First-principles data

Co2ZnIn5 (Pnnm, orthorhombic); DFT-r2SCAN; magnetization M: 0.12 μ_B/atom
FeTiF8 (Cmmm); r2SCAN+U+rVV10; magnetization M: 0.00 μ_B/atom
PbGeS3 (Cc, monoclinic); DFT-r2SCAN; magnetization M: 0.00 μ_B/atom
TcSi (P213, cubic); DFT-r2SCAN; magnetization M: 0.00 μ_B/atom
NaPaO3 (Pnma); DFT-r2SCAN; magnetization M: 0.00 μ_B/atom
La3CuGeS7 (P63, hexagonal); DFT-r2SCAN; magnetization M: 0.00 μ_B/atom
Ti3V2Zn4B10 (R3m, rhombohedral); DFT-PBE; magnetization M: 0.00 μ_B/atom
PdXe2F2 (I4/mmm, tetragonal); DFT-r2SCAN; magnetization M: 0.02 μ_B/atom
La2MnRhO6 (P21/c, monoclinic); r2SCAN+U; magnetization M: 0.00 μ_B/atom [experiment: LaRh0.5Mn0.5O3 (perovskite, partially B-site disordered, Pnma): saturation moment per atom = 0.34 μB (film, 10 K, SQUID magnetometry)]
Mg3Fe2H14 (P-4m2, tetragonal); DFT-r2SCAN; magnetization M: 0.00 μ_B/atom
KNbS2 (P63/mmc, hexagonal); DFT-HSE06; magnetization M: 0.00 μ_B/atom
Ba4PtP2 (P4/mmm); DFT-PBEsol; magnetization M: 0.00 μ_B/atom
Li2SrGeS4 (I-42m); DFT-r2SCAN; magnetization M: 0.00 μ_B/atom
Ce2O3 (cerium(III) oxide) (P-3m1, trigonal); DFT-r2SCAN; magnetization M: 0.00 μ_B/atom
Ti2W4Al2C5 (R3m, rhombohedral); DFT-r2SCAN; magnetization M: 0.00 μ_B/atom
PbSbO2Br (Cmcm, orthorhombic); r2SCANh; magnetization M: 0.00 μ_B/atom
Gd2RuGe2 (C2/m, monoclinic); DFT-r2SCAN; magnetization M: 2.98 μ_B/atom
LuScPtAu (F-43m, cubic); DFT-r2SCAN; magnetization M: 0.00 μ_B/atom
MgMn6Ge6 (P6/mmm, hexagonal); DFT-r2SCAN (remark: the magnetic order is undecided); magnetization M: 0.00 μ_B/atom [experiment: saturation moment per atom = 0.9385 μB (polycrystal, in a saturating field, 5 K, magnetisation at 9 T)]
K2Au2ZrTe4 (C2/m, monoclinic); r2SCAN+rVV10; magnetization M: 0.00 μ_B/atom
WMo2Se4S2 (Amm2, orthorhombic); DFT-r2SCAN; magnetization M: 0.00 μ_B/atom
Li4WO5 (I4/m, tetragonal); DFT-r2SCAN; magnetization M: 0.00 μ_B/atom
Ag3FeSc3RhO9 (P3m1, trigonal); r2SCAN+U (remark: the magnetic order is undecided); magnetization M: 0.10 μ_B/atom
CuNi(CN)4 (copper tetracyanonickelate) (Cmmm, orthorhombic); DFT-r2SCAN; magnetization M: 0.00 μ_B/atom
RhIrBe2 (Fm-3m, cubic); DFT-r2SCAN; magnetization M: 0.00 μ_B/atom
SrMgTl2 (Fm-3m, cubic); DFT-r2SCAN; magnetization M: 0.00 μ_B/atom
BaSr2Sb2 (P-3m1, trigonal); DFT-r2SCAN; magnetization M: 0.00 μ_B/atom
Bi2O2Se (bismuth oxyselenide) (C2/m, monoclinic); r2SCAN+D4; magnetization M: 0.00 μ_B/atom
ErPdGa (Pnma); DFT-PBE (remark: 4f moments left out); magnetization M: 0.00 μ_B/atom
ZrIrBe (P-62m, hexagonal); DFT-r2SCAN; magnetization M: 0.00 μ_B/atom
BaMn2O3 (Immm, orthorhombic); DFT-r2SCAN; magnetization M: 0.00 μ_B/atom
TaI3F6 (P1, triclinic); r2SCAN+rVV10; magnetization M: 0.00 μ_B/atom